Simulation summary

## orthorhombic CdSb in Pbca, no. 61
DFT-PBEsol results
average volume per atom: 28 Å^3/atom
experiment: volume 28.46 Å³/atom (diffraction)